{"formula": "Fe3SbAs2O12", "sg": "I41md", "case": "transition: Néel", "xc": "r²SCAN+U fit to orders", "mean-field T_N from exchange constants fitted to magnetic orderings [K]": 316, "Weiss temperature θ from a fit to spin-configuration energies [K]": -497, "magnon bandwidth from energy mapping [meV]": 41, "magnon velocity vm by energy-mapping analysis [km/s]": 8.4}
{"formula": "B1 YN", "xc": "DFT (PBEsol)", "modulus of rigidity (Hill average) [GPa]": 128.7, "Young's modulus (Voigt–Reuss–Hill average) [GPa]": 308.6, "elastic stiffness constant C11 [GPa]": 348.2, "elastic stiffness constant C12 [GPa]": 82.39, "elastic stiffness constant C44 [GPa]": 125.9, "Poisson's ratio (Voigt–Reuss–Hill average)": 0.199}
{"formula": "sodium manganese arsenide (NaMnAs)", "sg": "P4/nmm", "xc": "r²SCAN+rVV10", "E_form [eV/atom]": -0.67}
{"formula": "Cr5S3Cl4", "sg": "Cm", "xc": "r²SCAN+rVV10", "E_form [eV/atom]": -1.14}
{"formula": "lanthanum nickel hydride (LaNiH4)", "sg": "Cmcm", "xc": "r2SCAN meta-GGA", "ρ_calc [g/cm³]": 5.87, "cohesion energy [eV/atom]": 3.54, "DOS at the Fermi level [per eV per atom]": 0.17}
{"formula": "ZnSb2O3Cl2", "sg": "Pnma", "xc": "r²SCAN+rVV10", "ρ_calc [g/cm³]": 4.69, "energy relative to competing phases [meV atom⁻¹]": -25, "cohesion energy [eV/atom]": 3.78}
{"formula": "technetium beryllium silicide (Tc2BeSi2)", "sg": "I4/mmm", "xc": "PBEsol with the coupling to phonons", "Sommerfeld constant γ [mJ/(mol K²)]": 28.32}
{"formula": "Nd2CrN3S", "sg": "P4/nmm", "xc": "r2SCAN meta-GGA", "remark": "4f moments left out", "maximum local magnetic moment [Bohr magnetons]": 0.81, "magnetization [T]": 0.00, "absolute value of the spin polarization at EF [%]": 0.0, "energetic preference for ferromagnetism over the lowest-lying alternative ordering [meV per magnetic atom]": -22}
{"formula": "Ga6PAs5", "sg": "P3m1", "xc": "PBEsol+D3(BJ)", "harmonic average of the effective mass of holes over crystal directions [m_0]": 0.092}
{"formula": "YAg3Sc2S6", "sg": "P-31m", "xc": "r²SCAN+rVV10", "E_form [eV/atom]": -1.46}
{"formula": "LiIr2Al", "sg": "Fm-3m", "xc": "DFT (PBE)", "magnetic moment [μ_B/atom]": 0.00}
{"formula": "ordered CdSe0.75S0.25", "sg": "P-43m", "xc": "DFT (PBEsol)", "E_form [eV/atom]": -0.57}
{"formula": "sodium tin chloride (NaSn2Cl5)", "sg": "I4/mcm", "xc": "r2SCAN meta-GGA", "high-frequency dielectric constant ε∞ (r2SCAN)": 4.26}
{"formula": "praseodymium osmium boride (PrOs4B4)", "sg": "P42/n", "xc": "DFT (PBE)", "ρ_calc [g/cm³]": 13.43, "energy relative to competing phases [meV atom⁻¹]": -37, "DOS at the Fermi level [per eV per atom]": 0.76}
{"formula": "lithium aluminum sulfide (LiAlS2)", "sg": "I-42d", "xc": "r²SCAN, under hydrostatic pressure", "bulk modulus under hydrostatic pressure [GPa]": 49}
{"formula": "BSeBr", "sg": "Cc", "xc": "the Bethe-Salpeter equation (on r²SCAN's bands)", "lowest singlet exciton binding energy from the Bethe–Salpeter equation [eV]": 0.747, "energy offset ΔE of the lowest optically bright exciton from the lowest singlet state [meV]": 0.000, "total oscillator strength per unit volume of the lowest-energy bright exciton [per nm³]": 2.75, "polarization-maximized oscillator strength of the lowest bright excitonic transition [per nm³]": 8.2, "exciton singlet–triplet splitting [meV]": 179.9}
{"formula": "uranium hafnium telluride (UHfTe3)", "sg": "Cmcm", "xc": "DFT (PBE)", "volume per atom [Å3/atom]": 29.4}
{"formula": "AgSbO3", "sg": "Fd-3m", "xc": "r2SCAN meta-GGA", "magnetic moment [μ_B/atom]": 0.00}
{"formula": "GaF3", "sg": "R-3c", "xc": "DFT (PBEsol)", "remark": "doubtful", "unit cell dimension c [Å]": 13.13, "nearest-neighbor distance averaged over all atoms [Å]": 1.900, "measured": "a = 5.012, c = 12.99 Å (293 K, diffraction)"}
{"formula": "Zn3STe2", "sg": "I-4m2", "xc": "DFT (PBEsol)", "harmonic average of the effective mass of holes over crystal directions [m_0]": 0.211, "modulus of rigidity (Hill average) [GPa]": 26.37, "Young's modulus (Voigt–Reuss–Hill average) [GPa]": 68.63, "elastic stiffness constant C11 [GPa]": 100.8, "elastic stiffness constant C12 [GPa]": 27.58}
{"formula": "rubidium molybdenum selenide (Rb2MoSe4)", "sg": "Pnma", "xc": "an optimally tuned hybrid with spin-orbit coupling", "calculated electronic band gap [eV]": 2.02}
{"formula": "nickel phosphide (NiP4)", "sg": "Pc", "xc": "r2SCAN meta-GGA", "magnetic moment [μ_B/atom]": 0.00}
{"formula": "Cs2O", "sg": "R-3m", "case": "(11-20) surface, 6.4 Å film", "xc": "DFT (PBE)", "γ_surf [J/m²]": 0.16}
{"formula": "PdSeS", "sg": "P21/c", "xc": "rev-vdW-DF2", "ρ_calc [g/cm³]": 5.83}